Calculated properties

When the (010) surface plane of V2Te9 (No. 15) (terminated by 3 Te, with 2 Te beneath) is calculated with r2SCAN+rVV10, the direction-averaged surface stress (tensile positive) is 0.0 N/m.
When Fe3Co4Zn (No. 123) is calculated with r2SCAN + spin-orbit coupling, the m_L(Co) with spins along the c direction is 0.056 μ_B and the cobalt orbital moment m_orb for S ∥ a is 0.060 μ_B.
We ran MACE-MPA-0 (machine-learned potential) on Pt5Zn (Cmmm) and found that its frequency of the lowest Γ-point optical mode (negative values denote imaginary frequencies) is 80.80 cm^-1.
We ran r²SCAN on Sc4AsS3 (No. 139) and found that its bulk modulus B_0 is 101 GPa.
We ran r²SCAN on Hf2ZrNi2 (No. 127) and found that its electronic density of states N(E_F) with SO coupling is 0.86 per eV per atom and its cohesive energy with SOC is 5.69 eV per atom.
When AgAu4Sn (No. 216) is calculated with HSE06 (remark: doubtful: it includes the strain energy of another functional's geometry), the formation energy from the elements is 0.04 eV per atom.
We ran LDA (VWN) on L10 CoPd and found that its D(E) averaged from about 0.4 eV below to about 0.4 eV above E_F is 1.299 states/eV per atom, its near-E_F spin polarization is -71.77 % and its largest local spin magnetic moment μ_spin is 1.894 μ_B. When CoPd (alloy, Fm-3m) is measured, the ordered moment is 2 μB (for Co, neutron diffuse scattering).
When Sr2RhPdBi4 (No. 38) is calculated with r2SCAN+rVV10, the strontium 4d density of states at the Fermi energy per eV per strontium atom is 0.24, the rhodium 4d density of states at the Fermi energy per eV per rhodium atom is 0.54, the palladium 4d density of states at the Fermi energy per eV per palladium atom is 0.21, the bismuth 6s density of states at the Fermi energy per eV per bismuth atom is 0.035 and the bismuth 6p density of states at the Fermi energy per eV per bismuth atom is 0.37.
We ran SOGGA on LaNiO3 (No. 74) and found that its atomic volume is 10.8 Å^3/atom. Experiment gives LaNiO3 (R-3c) a volume of 11.25 Å³/atom (diffraction).
We ran HSE06 on MgBe3Te4 (No. 215) (remark: doubtful: it includes the strain energy of another functional's geometry) and found that its excess enthalpy over a mechanical mixture of F-43m BeTe and F-43m MgTe is 70.26 meV atom⁻¹.
We ran r2SCAN+rVV10 on RbZnPS4 (No. 11) and found that its distance between the nearest phosphorus and sulfur atoms is 2.05 Å, its distance between the nearest zinc and sulfur atoms is 2.29 Å and its distance between the nearest rubidium and sulfur atoms is 3.40 Å.
We ran r2SCAN+U on CuRuTeO6 (C2/c) and found that its mean Cu spin magnetic moment including the spin polarization it induces is 1 μ_B and its mean Ru spin magnetic moment including the spin polarization it induces is 2 μ_B.